Calculated properties

[r²SCAN+rVV10 shifted to the HSE06 gap] orthorhombic Rb2Pt3S4 (#69): static refractive index n(0) = 2.50, high-frequency dielectric constant ε_∞ = 6.27, refractive index at a wavelength of 589 nm = 2.72, zero-frequency electronic birefringence Δn(0) = 0.133, birefringence at a wavelength of 589 nm = 0.074, direct absorption edge (α = 1 μm⁻¹) = 2.57 eV
[r²SCAN shifted to the HSE06 gap] orthorhombic cesium chromate (#62): static refractive index n(0) = 1.82, high-frequency dielectric constant ε_∞ = 3.32, refractive index at a wavelength of 589 nm = 1.87, zero-frequency electronic birefringence Δn(0) = 0.009, birefringence at a wavelength of 589 nm = 0.011, Abbe's number = 24; vs experiment: refractive index = 1.75 (powder, at 589 nm, least principal value, grain immersion in white light)
[r²SCAN+rVV10 shifted to the HSE06 gap] trigonal Rb2GeAs2Se6 (#147): static refractive index n(0) = 2.97, high-frequency dielectric constant ε_∞ = 8.82, refractive index at a wavelength of 589 nm = 2.60, zero-frequency electronic birefringence Δn(0) = 0.791, birefringence at a wavelength of 589 nm = 0.037, direct absorption edge (α = 1 μm⁻¹) = 1.18 eV
[r²SCAN+rVV10 shifted to the HSE06 gap] orthorhombic BiCdSe2Br (#62): static refractive index n(0) = 3.02, high-frequency dielectric constant ε_∞ = 9.12, refractive index at a wavelength of 589 nm = 3.51, zero-frequency electronic birefringence Δn(0) = 0.272, birefringence at a wavelength of 589 nm = 0.493, direct absorption edge (α = 1 μm⁻¹) = 2.43 eV
[r²SCAN shifted to the HSE06 gap] monoclinic CuMoO3F2 (#11): static refractive index n(0) = 1.99, high-frequency dielectric constant ε_∞ = 3.95, refractive index at a wavelength of 589 nm = 2.04, zero-frequency electronic birefringence Δn(0) = 0.109, birefringence at a wavelength of 589 nm = 0.123, Abbe's number = 27
[r²SCAN shifted to the HSE06 gap] trigonal Cs3AcTa2O8 (#164): static refractive index n(0) = 1.76, high-frequency dielectric constant ε_∞ = 3.10, refractive index at a wavelength of 589 nm = 1.78, zero-frequency electronic birefringence Δn(0) = 0.036, birefringence at a wavelength of 589 nm = 0.038, Abbe's number = 45
[r²SCAN+rVV10 shifted to the HSE06 gap] orthorhombic Ba2ZnAs2 (#36): static refractive index n(0) = 3.04, high-frequency dielectric constant ε_∞ = 9.22, refractive index at a wavelength of 589 nm = 3.54, zero-frequency electronic birefringence Δn(0) = 0.173, birefringence at a wavelength of 589 nm = 0.074, direct absorption edge (α = 1 μm⁻¹) = 1.29 eV
[r²SCAN+U+rVV10 shifted to the HSE06 gap] trigonal KAgNiCl6 (#149): static refractive index n(0) = 2.18, high-frequency dielectric constant ε_∞ = 4.73, refractive index at a wavelength of 589 nm = 2.53, zero-frequency electronic birefringence Δn(0) = 0.226, birefringence at a wavelength of 589 nm = 0.983, direct absorption edge (α = 1 μm⁻¹) = 1.59 eV
[r²SCAN shifted to the HSE06 gap] rhombohedral Ba3InRhO6 (#167): static refractive index n(0) = 2.13, high-frequency dielectric constant ε_∞ = 4.55, refractive index at a wavelength of 589 nm = 2.20, zero-frequency electronic birefringence Δn(0) = 0.128, birefringence at a wavelength of 589 nm = 0.152, Abbe's number = 24
[r²SCAN shifted to the HSE06 gap] monoclinic YAu2O4 (#15): static refractive index n(0) = 2.58, high-frequency dielectric constant ε_∞ = 6.67, refractive index at a wavelength of 589 nm = 3.25, zero-frequency electronic birefringence Δn(0) = 0.114, birefringence at a wavelength of 589 nm = 1.219, direct absorption edge (α = 1 μm⁻¹) = 1.99 eV
[r²SCAN shifted to the HSE06 gap] SrAg2F6 (P21/m): static refractive index n(0) = 1.77, high-frequency dielectric constant ε_∞ = 3.14, refractive index at a wavelength of 589 nm = 1.90, zero-frequency electronic birefringence Δn(0) = 0.361, birefringence at a wavelength of 589 nm = 0.501, Abbe's number = 4.9
[r²SCAN+rVV10 shifted to the HSE06 gap] Ca2LaAgSe4 (P2/m): static refractive index n(0) = 2.48, high-frequency dielectric constant ε_∞ = 6.14, refractive index at a wavelength of 589 nm = 2.66, zero-frequency electronic birefringence Δn(0) = 0.051, birefringence at a wavelength of 589 nm = 0.058, direct absorption edge (α = 1 μm⁻¹) = 2.90 eV
[r²SCAN shifted to the HSE06 gap] orthorhombic TlSbO4 (#65): static refractive index n(0) = 2.17, high-frequency dielectric constant ε_∞ = 4.69, refractive index at a wavelength of 589 nm = 2.37, zero-frequency electronic birefringence Δn(0) = 0.128, birefringence at a wavelength of 589 nm = 0.117, direct absorption edge (α = 1 μm⁻¹) = 2.03 eV
[r²SCAN shifted to the HSE06 gap + SOC] monoclinic PbCPH6Br3 (#6): static refractive index n(0) = 2.18, high-frequency dielectric constant ε_∞ = 4.76, refractive index at a wavelength of 589 nm = 2.44, zero-frequency electronic birefringence Δn(0) = 0.091, birefringence at a wavelength of 589 nm = 0.139, direct absorption edge (α = 1 μm⁻¹) = 1.36 eV
[r²SCAN+U shifted to the HSE06 gap] orthorhombic UAm3O7 (#63): static refractive index n(0) = 2.27, high-frequency dielectric constant ε_∞ = 5.16, refractive index at a wavelength of 589 nm = 2.48, zero-frequency electronic birefringence Δn(0) = 0.127, birefringence at a wavelength of 589 nm = 0.133, direct absorption edge (α = 1 μm⁻¹) = 2.29 eV
[r²SCAN+rVV10 shifted to the HSE06 gap] rhombohedral Rb6PbBr8 (#148): static refractive index n(0) = 1.74, high-frequency dielectric constant ε_∞ = 3.03, refractive index at a wavelength of 589 nm = 1.78, zero-frequency electronic birefringence Δn(0) = 0.003, birefringence at a wavelength of 589 nm = 0.004, Abbe's number = 25